Simulation summary

At the r2SCAN level, Ca₂Cu₇Al₁₂ (P3̄) shows a mean Bader charge (Ca) of 1.37 e, a mean Bader charge (Cu) of -2.50 e and a mean Bader charge (Al) of 1.23 e. According to r2SCAN, B2 PdCu (Pm-3m) (at 4 GPa) has a volume of 12.9 Å³/atom. When PdCu (Pm-3m) at ambient pressure is measured, the volume is 13.34 Å³/atom (diffraction). According to r2SCAN+rVV10, CsTbSiS₄ (P2₁2₁2₁) has an electron density of states mass of 3.0 m_e, an effective density of conduction states at 300 K of 1.3e+20 per cm³, a distance to the next conduction band of 0.00 eV, a hole mass of 2.2 m_e, a hole density of states mass of 4.7 m_e and an effective density of valence states at 300 K of 2.5e+20 per cm³. According to r2SCAN with HSE06 band edges, Cl on O's site in LaTa3O9 (C2/m) (site 4i at 0.32 0 0.0) has a transition level above valence band (+1/0) of 3.79 eV and a transition level below conduction band (+1/0) of 0.00 eV. According to r2SCAN, Hf₅TiS₆ (P6̄2m) (biaxial ε∥ = +1%, (0001) plane) has a strain normal to the (0001) plane of -0.641 %. According to r2SCAN, ScNiRuIn (Pmmm) has a states at the Fermi level of 0.19 per eV per atom. At the r2SCAN+rVV10 shifted to the HSE06 gap level, Cs3CePm2S6 (C2/m) shows a refractive index at long wavelengths of 2.02, an electronic permittivity of 4.07, a refractive index at 589 nm of 2.07, a birefringence at long wavelengths of 0.061, a birefringence at 589 nm of 0.072 and a Abbe number of 25. According to r2SCAN+rVV10 with dielectric-dependent hybrid r2SCAN band edges, the cubic GaAs(110)/tetragonal CdSiAs₂(110) heterojunction (remark: not checked against measurements) has a valence offset (film less substrate) of 0.19 eV and a conduction offset (film less substrate) of 0.00 eV. At the r2SCAN level, the Ho–Re antisite pair in Ho₂ReC₂ (Pnma) (charge: 0) shows an energy to exchange two nearby atoms of 4.92 eV. According to PBEsol+U, CaSb2TiO6 (R3) has a volume of 13.9 Å³/atom. According to r2SCAN+rVV10 shifted to the HSE06 gap, Ba4TeSe2S (Imma) has a refractive index at long wavelengths of 2.22, an electronic permittivity of 4.92, a refractive index at 589 nm of 2.37, a birefringence at long wavelengths of 0.003, a birefringence at 589 nm of 0.009 and an onset of direct absorption at 1 per μm of 2.86 eV. At the PBEsol+D3(BJ) level, NaInTe2 (P-4m2) shows an elastic constant C11 of 48.36 GPa, an elastic constant C12 of 11.24 GPa, an elastic constant C13 of 21.60 GPa, an elastic constant C33 of 41.47 GPa and an elastic constant C44 of -9.41 GPa. At the r2SCAN level, Ca₂In₂Ga (C2/m) shows an absorption of a small sphere in water (400 to 700 nm) of 14 μm²/μm³ and an absorption of a small sphere in water (700 to 1350 nm) of 4.4 μm²/μm³. At the r2SCAN level, Zr₆IrP₂ (P6̄2m) shows a states at the Fermi level per eV per atom of its element (Zr 4d) of 1.11, a states at the Fermi level per eV per atom of its element (Ir 5d) of 0.40 and a states at the Fermi level per eV per atom of its element (P 3p) of 0.099. According to r2SCAN, the (101) surface of LaCr2Si2C (P4/mmm) (ending in Si over LaCr) has a work function of 3.93 eV. According to r2SCAN, KY(TeO₃)₂ (Pnma) has a formation energy of -2.04 eV/atom. At the PBEsol level, KBiTi₂O₆ (P4mm) shows a volume of 12.4 Å³/atom. According to PBEsol, chalcopyrite cadmium tin diarsenide (biaxial ε∥ = -0.8%, (110) plane) has a lattice constant a of 6.099 Å, a lattice constant c of 11.91 Å, a density of 5.715 g/cm³, a mean distance to the nearest neighbour of 2.615 Å, a shortest distance from As to its first shell of neighbours of 2.613 Å and a longest distance from As to its first shell of neighbours of 2.628 Å. Measurements on unstrained CdSnAs2 (chalcopyrite, I-42d) find a = 6.084, c = 11.916 Å and a density of 5.72 g/cm³. At the HSE06 level, the MgAuZn₂(100) surface (I4/mmm) (8.1 Å slab) shows a calculated band gap of 0.00 eV. According to r2SCAN+U, Fe₃V₂P₆O₂₄Te (P1) has a density of 3.68 g/cm³. According to r2SCAN, Mn₂Fe₃Pt₂Ni₃ (P4/mmm) (remark: not the ground state) has a density of states within about 0.2 eV of the Fermi level of 0.588 states/eV per atom, a spin polarisation near the Fermi level of -49.81 % and a largest spin moment on one atom of 3.733 μB. At the r2SCAN level, MnPd₇As₂Te₂ (I4/mmm) shows a formation energy of -0.38 eV/atom. At the r2SCAN+rVV10 level, the Eu₂PI(101̄1) surface (R3̄m) (top layer half a plane of I, then Eu) shows a moment within spheres of topmost atoms (Eu) of 6.84 μB. At the HSE06 level, the ScVPt₂Sn₂(011) surface (Pmn2₁) (top layer Sn, then ScPtSn, from the bulk band edges) shows a surface ionization energy of 4.01 eV. According to HSE06, interstitial Mo in WMoSe4 (P-6m2) (remark: further charges may be stable) has a transition level above valence band (+1/0) of 1.36 eV and a transition level below conduction band (+1/0) of 0.07 eV. According to r2SCAN+rVV10, Rb3CeSc3Se8 (R-3m) has an electron density of states mass of 30 m_e, an effective density of conduction states at 300 K of 4.1e+21 per cm³, a distance to the next conduction band of 0.18 eV, a hole mass of 1.0 m_e, a hole density of states mass of 2.5 m_e and an effective density of valence states at 300 K of 9.8e+19 per cm³. According to r2SCAN, K₂HgGeO₄ (I4̄) has a volume of 16.7 Å³/atom. According to an independent-particle absorption spectrum (r2SCAN, shifted to HSE06's gap), ScGaN₂ (Pna2₁) has a calculated height of the onset of absorption above the band gap of 0.16 eV, a birefringence at 589 nm of 0.017 and a refractive index at 589 nm of 2.41. At the r2SCAN level, Ca₅Pt₄Ag (P4/mmm) shows a bulk modulus of 67 GPa. At the r2SCAN+rVV10 level, Ba8Bi5I (I-4) shows a nearest neighbours (Ba–Bi) of 3.47 Å and a nearest neighbours (Ba–I) of 3.66 Å. At the r2SCAN+rVV10 level, RbAg₂Br₂Cl (P2₁/m) shows a nearest neighbours (Ag–Cl) of 2.61 Å, a nearest neighbours (Ag–Br) of 2.64 Å and a nearest neighbours (Rb–Cl) of 3.35 Å. At the LDA level, chalcopyrite ZnGeSb₂ ((001)-plane biaxial strain: +3%, cell clamped out of plane) shows an energy relative to the unstrained cell of 17.84 meV/atom and a mean in-plane stress, positive in tension of 3.278 GPa.